First-principles data

formula	space group	case	functional	result	experiment
KLiBe2F6	#79	-	r²SCAN+rVV10	net moment 0.0 μB/atom	-
BiSbTe3	R3m	-	derived from perturbation theory for the dielectric response (r²SCAN)	largest principal refractive index 5.83; mean Born charge of Bi 6.26 e	-
CeNiGeN	#129	-	DFT-r2SCAN	density 7.72 g/cm³; energy above competing phases 5 meV/atom; cohesive energy 5.30 eV/atom; states at Fermi level 0.75 per eV per atom	-
Ba2BiBr	#166	-	r²SCAN+rVV10	density 5.53 g/cm³; cohesive energy 3.82 eV/atom	-
La(BrO)(CO3)	#38	-	DFT-r2SCAN	net moment 0.0 μB/atom	-
CsO3Br	#160	-	PBE+D3	volume 22 Å³/atom	-
NaAsS2	#6	-	DFT-HSE06	calculated band gap 0.8 eV	NaAsS2 (P21/c): band gap 2.23 eV
barium monoferrite	#46	double counting: following, kelvin: 600	PBEsol+DMFT at 600 K, paramagnetic	paramagnet's gap by DMFT 4.0 eV; paramagnet's largest lasting local moment along one axis by DMFT 4.6 μB; largest instantaneous local moment along one axis by DMFT 4.67 μB	-
RaBaTi2O6	#160	-	DFT-r2SCAN	density 6.85 g/cm³; energy above competing phases 5 meV/atom; cohesive energy 6.34 eV/atom	-
half-Heusler TiRhSb	-	-	DFT (LDA)	bulk modulus 167 GPa	-
La2Pd2In (0 0 1) surface	#127	-	RPBE	adsorption energy of C by RPBE 1.83 eV	-
gamma-InSe	R3m	-	r²SCAN+rVV10	shear modulus 15 GPa; Young's modulus 39 GPa	-
GaP, doped with 10^20 cm⁻³ Zn, grown at 1000 °C with anion share 0.8 and 10^−1 bar of hydrogen, annealed at 550 °C	-	-	VASP (PBEsol)	log10 of the holes per cm³ 20.00; log10 of the compensating charge per cm³ 17.19; supersaturation -0.111 eV	-
BeInAlTe4	#82	-	DFT-r2SCAN	calculated band gap 1.4 eV	-
Na2CrSiSe4	#7	-	DFT-PBE	calculated least direct gap 0.41 eV	-
SrMo2O6	#225	-	r²SCAN, for the best-conducting or the mean polarisation	energy of the lowest plasmon for the best-conducting or the mean polarisation 2.23 eV	-